We ran r²SCAN on LaYSn in I4/mmm and found that its nearest neighbours (Y–Sn) is 3.25 Å and its nearest neighbours (La–Sn) is 3.38 Å.
When pyrite-type NiS2 in Pa-3 is calculated with r²SCAN, the specific heat at 300 K is 0.543 J/(g K).
We ran r²SCAN on tetragonal LaVO4 in I41/amd and found that its shear modulus is 34.7 GPa, its Young's modulus is 94.5 GPa, its Poisson ratio is 0.36, its density is 4.62 g/cm³, its hydrostatic bulk modulus is 111 GPa and its universal anisotropy index is 7.0. As measured, LaVO4 (I41/amd) has a bulk modulus of 93 GPa (nanostructure, high-pressure XRD).
When PtIrMo2 in Pmm2 is calculated with r²SCAN, the elastic constant (C11) is 606 GPa, the elastic constant (C12) is 169 GPa, the elastic constant (C13) is 168 GPa, the elastic constant (C22) is 621 GPa, the elastic constant (C23) is 194 GPa and the elastic constant (C33) is 556 GPa.
When 4H-gallium nitride (20-21) is calculated with r²SCAN (remark: may be polar), the surface energy is 2.5 J/m².
When In2GaAlSb4 in I-4 is calculated with HSE, the volume is 32 Å³ per atom.
We ran r²SCAN on potassium hexafluorobromate in R-3m and found that its electron mass (in the ab plane) is 6.8 m_e and its electron mass (along c) is 2.6 m_e.
When GaSc3O6 in Cmc2_1 is calculated with r²SCAN, the rms displacement along one axis at 0 K (Sc) is 0.041 Å, the rms displacement along one axis at 0 K (Ga) is 0.037 Å and the rms displacement along one axis at 0 K (O) is 0.054 Å.
We ran r²SCAN on Hf7SiO16 in P-1 and found that its field gradient Vzz (Si) is 2.93 ×10²¹ V/m² and its field gradient's asymmetry (Si) is 0.70.
When half-Heusler zirconium nickel tin is calculated with a calculation of effective masses (r2SCAN on HSE06's structure, without spin-orbit coupling), the mean hole mass is 0.89 mₑ, the hole mass in the lightest direction is 0.89 mₑ, the hole mass in the heaviest direction is 0.89 mₑ, the density-of-states mass of the holes is 3.14 mₑ, the holes' distance to the next band at their edge is 0.00 eV and the holes' least distance to the next band, among the states near their edge is 0.00 eV.
When Pb2CaRb3Br9 in P-3m1 is calculated with HSE, the computed least direct gap is 3.62 eV, the computed band gap with spin-orbit coupling is 2.68 eV and the computed least direct gap with spin-orbit coupling is 2.68 eV.
When ordered K1.5Na0.5CuH3 in P-3m1 is calculated with r²SCAN, the formation energy is -0.2 eV per atom.
When ilmenite-type MnSnO3 in R-3 is calculated with HSE (remark: not the ground state), the density is 6.112 g/cm³, the mean distance to the nearest neighbour is 2.055 Å, the lattice constant a is 5.362 Å, the lattice constant c is 14.51 Å and the mean distance from the Mn site to its 6 nearest neighbours is 2.236 Å. In experiments on it, a = 5.359, c = 14.505 Å (diffraction).
When ordered AlP0.4As0.4Sb0.2 in R3m is calculated with GGA-PBEsol, the lowest optical phonon at the zone centre (negative if imaginary) is 44.06 cm⁻¹, the mean lattice thermal conductivity at 300 K is 25.34 W/(m K), the lattice thermal conductivity across the c axis at 300 K is 31.45 W/(m K) and the mean lattice thermal conductivity at 300 K with a single isotope of each element is 25.49 W/(m K).
We ran r2SCAN+rVV10 on C3H5CdNO2S in P2_12_12_1 and found that its nearest neighbours (N–H) is 1.02 Å, its nearest neighbours (H–C) is 1.09 Å, its nearest neighbours (C–O) is 1.25 Å, its nearest neighbours (C–S) is 1.83 Å and its nearest neighbours (Cd–O) is 2.25 Å.
When a self-trapped electron in Ag3SbSe2S2 in C2 is calculated with r2SCAN+rVV10 (remark: no self-trapped carrier was found), the trapping energy is 0.00 eV.